First-principles data

With r2SCAN+U, we obtain for double perovskite Sm2MgTiO6 a V/N of 12 Å³ per atom.
Calculations on AlN (space group R3m) with PBEsol yield a V/N of 10 Å³ per atom. Experimentally, AlN (P63mc) has a volume of 10.43 Å³/atom (diffraction).
With r2SCAN+SOC, we obtain for LaNiO3 (space group R-3c) a V/N of 11 Å³ per atom. In the lab, it shows a volume of 11.25 Å³/atom (diffraction).
Calculations on triclinic MgCd2S2Se (space group #1) with PBEsol (remark: doubtful: it relaxed to a cell whose proportions differ from the given one's by over 8%) yield a V/N of 20 Å³ per atom.
Calculations on FeSc2TaS6 (space group R3) with r2SCAN+rVV10 yield a V/N of 19 Å³ per atom.
Calculations on tetragonal Ba3Ge4Se (space group #140) with r²SCAN yield a V/N of 31 Å³ per atom.
With r2SCAN+SOC, we obtain for orthorhombic Zr3WN4 (space group #25) a V/N of 11 Å³ per atom.
Calculations on orthorhombic ordered AlP0.5Sb0.5 (space group #26) (under an applied pressure of 6 GPa) with PBEsol yield a V/N of 23 Å³ per atom.
Calculations on monoclinic RbCuIrCl6 (space group #5) with r2SCAN+rVV10 yield a V/N of 27 Å³ per atom.
Calculations on cubic Ir3Co (space group #221) with HSE12s (remark: doubtful: a missing or small moment may come from starting with too little spin, or none) yield a V/N of 13 Å³ per atom.
With MS-PBEl, we obtain for rhombohedral CoIr3Sb4Te4 (space group #146) a V/N of 21 Å³ per atom.
With r²SCAN, we obtain for Zr2Ti3VC6 (space group P4/mmm) a V/N of 11 Å³ per atom.
Calculations on orthorhombic Li2SiTe3 (space group #44) with TPSS yield a V/N of 30 Å³ per atom.
With r2SCAN+rVV10, we obtain for trigonal WSn4S8Se2 (space group #156) a V/N of 23 Å³ per atom.
Calculations on CuAu6Ga (space group I4/mmm) with r²SCAN yield a V/N of 16 Å³ per atom.
Calculations on cubic antiperovskite Ca3SnO (-1.5% (110) biaxial strain) with OFR2 yield a V/N of 21 Å³ per atom. In experiments on unstrained Ca3SnO (Pm-3m), the volume is 22.59 Å³/atom (diffraction).
With r2SCAN+rVV10, we obtain for tetragonal CsTlRuO4 (space group #82) a V/N of 28 Å³ per atom.
Calculations on Ag (space group Fm-3m) (+0.75% biaxial strain in the (110) plane) with r²SCAN yield a V/N of 17 Å³ per atom. When unstrained Ag (Fm-3m) is measured, the volume is 16.87 Å³/atom (diffraction).
With r²SCAN, we obtain for Sr2B5O9(OH) (space group P21/c) a V/N of 11 Å³ per atom. Experimentally, it has a volume of 10.74 Å³/atom (293 K, diffraction).
With PBEsol, we obtain for La4Bi3Te (space group P2/c) a V/N of 35 Å³ per atom.
Calculations on SiO2 (space group Pmmn) with r²SCAN yield a V/N of 18 Å³ per atom. Experimentally, SiO2 (P3221) has a volume of 12.58 Å³/atom (298 K, diffraction).
Calculations on triclinic CsSnGaF6 (space group #1) with PBEsol yield a V/N of 18 Å³ per atom.
Calculations on monoclinic Ge3N4 (space group #8) with r²SCAN yield a V/N of 12 Å³ per atom.
Calculations on Pd6Ag5Bi (space group Cmmm) with r²SCAN yield a V/N of 17 Å³ per atom.
With PBEsol, we obtain for cubic Zn4SO3 (space group #215) a V/N of 13 Å³ per atom.
Calculations on CuPt-ordered GaP0.5As0.5 with PBEsol yield a V/N of 21 Å³ per atom.
Calculations on tetragonal LaAuSb2 (space group #129) with optB88-vdW yield a V/N of 27 Å³ per atom. In the lab, it shows a volume of 25.66 Å³/atom (diffraction).
With r2SCAN+rVV10, we obtain for monoclinic Y6PtTe3S2 (space group #12) a V/N of 26 Å³ per atom.
With rev-vdW-DF2, we obtain for monoclinic ordered PdTe0.5Se1.5 (space group #7) (-1.5% (010) biaxial strain) a V/N of 21 Å³ per atom.
Calculations on orthorhombic TaNb2VN4 (space group #25) (under an applied pressure of 9 GPa) with WC yield a V/N of 10 Å³ per atom.
Calculations on monoclinic ordered Al0.75In0.25P (space group #8) with r²SCAN yield a V/N of 22 Å³ per atom.
Calculations on orthorhombic Ru5Ir6Co (space group #71) with PET-OMat-S (machine-learned potential) yield a V/N of 14 Å³ per atom.